{"compound": "magnesium manganese sulfide MgMn2S4", "space_group": "P2/m, No. 10", "method": "r2SCAN", "B/G": 1.23, "longitudinal wave speed c_L [km/s]": 5.24, "transverse sound velocity [km/s]": 3.27, "average sound velocity [km/s]": 3.60, "Debye temperature [K]": 405, "lower limit of lattice thermal conductivity [W/m·K]": 0.93}
{"compound": "intermetallic Pt5Cu3", "space_group": "Cmmm, No. 65", "method": "WC", "calculated band-gap energy [eV]": 0.00}
{"compound": "CaCrP2O7", "space_group": "P-1, No. 2", "system": "absolute temperature 300 K", "method": "r2SCAN+U", "a-axis κ_ph within one 100 nm crystallite [W/m·K]": 2.0, "grain-interior phonon thermal conductivity parallel to b at 100 nm grain size [W/m·K]": 2.8, "κ_L along c in a single 100 nm grain [W/m·K]": 1.4}
{"compound": "AgAuF4", "space_group": "I4/mcm", "method": "r2SCAN + spin-orbit coupling", "remark": "The undoped crystal's own electrons and holes change the coefficient by 10 μV/K or more up to 10¹⁹ per cm³ at 900 K, and the second set's often at heavier doping and lower temperature too. Those values hang on the gap, and on giving electrons and holes the same relaxation time. r2SCAN usually makes a gap too narrow. HSE06 gives these bands a gap of 2.66 eV; The holes are so heavy that they may hop rather than move in bands, which the calculation assumes", "intrinsic a-axis conductivity normalised by the relaxation time τ at 600 K [×10¹⁸ per Ω m s]": 4.5e-05, "intrinsic a-axis conductivity normalised by the relaxation time τ at 900 K [×10¹⁸ per Ω m s]": 0.0042, "undoped electrical conductivity over relaxation time along the c axis at 600 K [×10¹⁸ per Ω m s]": 0.00011, "undoped electrical conductivity over relaxation time along the c axis at 900 K [×10¹⁸ per Ω m s]": 0.0099}
{"compound": "amorphous Si-La-Al-O-N (cation ratio Si:La:Al = 82:12:6, N/(N+O) = 0.48)", "method": "r2SCAN+rVV10", "remark": "a learned potential made the glass", "mean Born effective charge of aluminum [e]": 2.76, "mean Born effective charge of lanthanum [e]": 4.01, "mean Born effective charge of nitrogen [e]": -2.32, "mean Born effective charge of oxygen [e]": -1.96, "mean Born effective charge of silicon [e]": 3.23}
{"compound": "intermetallic Y5MgCu4 (101)", "space_group": "P4/mmm, No. 123", "system": "a half layer of YMg termination above Y", "method": "r2SCAN", "workfunction [eV]": 3.33}
{"compound": "BWO", "space_group": "Pca2_1, No. 29", "method": "r2SCAN", "cell volume per atom [Å³/atom]": 13.9, "experiment": "volume = 13.53 Å³/atom (296 K, diffraction)"}
{"compound": "CuCrO2", "space_group": "R-3m", "method": "r2SCAN+U", "1D u_rms(Cu) at 0 K [Å]": 0.048, "1D u_rms(Cr) at 0 K [Å]": 0.036, "1D u_rms(O) at 0 K [Å]": 0.049}
{"compound": "Ir(111) deposited on C(110) (diamond type)", "method": "r2SCAN+rVV10", "remark": "this method failed its lab check", "ideal work of separation [J/m²]": 4.79, "metal–substrate work of adhesion W_a (not exceeding 2σ_metal) [J/m²]": 4.79, "Young contact angle θ_Y [°]": 50}
{"compound": "CaPbSiO5", "space_group": "C2/c", "method": "r2SCAN", "calculated SOC-corrected minimum direct gap [eV]": 2.51}
{"compound": "magnesium beryllium nitride MgBe6N4", "space_group": "P-3m1, No. 164", "method": "r2SCAN", "cell volume per atom [Å³/atom]": 7.6}
{"compound": "iron zirconium oxide Fe2ZrO5", "space_group": "Cmcm, No. 63", "method": "r2SCAN+U", "elastic constant C11 [GPa]": 268, "elastic constant C12 [GPa]": 132, "elastic constant C13 [GPa]": 133, "elastic constant C22 [GPa]": 269, "elastic constant C23 [GPa]": 104, "elastic constant C33 [GPa]": 248}
{"compound": "calcium yttrium boride CaYB12", "space_group": "Fm-3m, No. 225", "method": "r2SCAN", "colour parameter L*": 52, "CIELAB a*": -7, "b* coordinate in CIELAB colour space": -13, "C*": 15}
{"compound": "La8As3NS3", "space_group": "R-3m, No. 166", "method": "r2SCAN+rVV10", "number of electrons per f.u. not assigned to any atom": 0.13}
{"compound": "lanthanum zirconium silicide LaZr2Si4", "space_group": "Immm, No. 71", "method": "r2SCAN", "abs. cross section per particle volume (small sphere in water, 400–700 nm) [μm²/μm³]": 16, "abs. cross section per particle volume (small sphere in water, 700–1350 nm) [μm²/μm³]": 4.7}
{"compound": "rubidium copper sulfide RbCu3S2", "space_group": "C2/m, No. 12", "method": "r2SCAN", "ΔE_f [eV/atom]": -0.57}